Simulation summary

PBEsol on HSE06 bands + SOC predicts that AlBP2 [P-4m2] (remark: doubtful) has a directionally averaged hole mobility at 300 K of 399.1 cm² V⁻¹ s⁻¹, a hole mobility μh along [001] at 300 K of 387.4 cm² V⁻¹ s⁻¹ and a 300 K mobility of holes averaged over directions perpendicular to the stress of 396.2 cm² V⁻¹ s⁻¹.
r2SCAN+rVV10 gives Pb₃Sb₂Te₆ [P2/m, monoclinic] a calculated bandgap energy of 0.46 eV.
r2SCAN predicts that IrCa₃ [P4₂/mnm, tetragonal] has a density of 4.38 g/cm³, an atomization energy per atom of 3.57 eV/atom and an electronic DOS g(EF) of 0.51 per eV per atom.
HSE06 with spin-orbit coupling predicts that Li₃SbSe₄ [P4̄3m, cubic] has a HSE06 band-gap energy (SOC included) of 2.89 eV, a valence-band-edge spin splitting calculated with HSE06 of 4 meV, a VBM Rashba splitting coefficient calculated with HSE06 of 0.09 eV Å, a HSE06 share of the spin texture along one axis near the VBM of 50 %, an overall proportion of VBM spin polarization along one axis from HSE06 of 33 % and a CBM spin splitting (HSE06) of 0.000 meV.
PBEsol gives O3-RhNaO₂ [R3̄m, rhombohedral] ((0001) plane strained biaxially by -1.5%) an electron effective mass m* of 0.79 m_e.
HSE06 predicts that SnBaTl₂Se₄ [I4̄2m, tetragonal] has a calculated direct band gap of 1.50 eV.
r2SCAN+rVV10 fit to orders gives Rh₂PtMnSe₆ [R3̄, rhombohedral] (transition: Néel) a paramagnetic Curie temperature θp by total-energy mapping of magnetic orders of -202 K and a spin-wave bandwidth from exchange constants fitted to magnetic orderings of 16 meV.
r2SCAN gives PtNiY₂ [Pmc2₁, orthorhombic] a density of 8.46 g/cm³, a ΔE vs. competing phases of -6 meV/atom, an atomization energy per atom of 5.51 eV/atom and an electronic DOS g(EF) of 0.67 per eV per atom.
r2SCAN+U gives VO [Amm2] a density of 5.53 g/cm³ and a ΔE vs. competing phases of 33 meV/atom. As measured, VO (Fm-3m) has a density of 5.5 g/cm³.
PBEsol predicts that Al₄InYGa₄N₁₀ [Pm, monoclinic] has a volume per atom of 9.7 Å³ per atom.
LDA gives VNb2C [P63/mmc] (remark: not the ground state) an electronic density of states near the Fermi level (within about 0.2 eV) of 0.966 states/eV per atom and a maximum spin magnetic moment on a single atom of 0.000 Bohr magnetons.
HSE06 predicts that TiScLiO₄ [Imma, orthorhombic] has a calculated direct band gap of 4.16 eV.
PBE+D3(BJ) gives MgZnCl4 [C2/m] (-1.6% biaxial strain in the (100) plane) a calculated bandgap energy of 4.47 eV.
G0W0 from r2SCAN gives CdRbAs₃O₆ [P3, trigonal] a minimum direct band gap Eg (G0W0 on r2SCAN) of 4.12 eV and a direct QP gap minus fundamental QP gap (G_0W_0 from r2SCAN) of 0.04 eV.
r2SCAN gives Na5GaO4 [P42mc] a volume per atom of 14.1 Å³ per atom. In the lab, Na5GaO4 (Pbca) shows a volume of 13.79 Å³/atom (diffraction).
GFN1-xTB (tight binding) gives GaAs (gallium arsenide) ((001) plane strained biaxially by -1.5%) an elastic strain energy of 2.859 meV/atom and an average in-plane stress (tensile positive) of -1.318 GPa.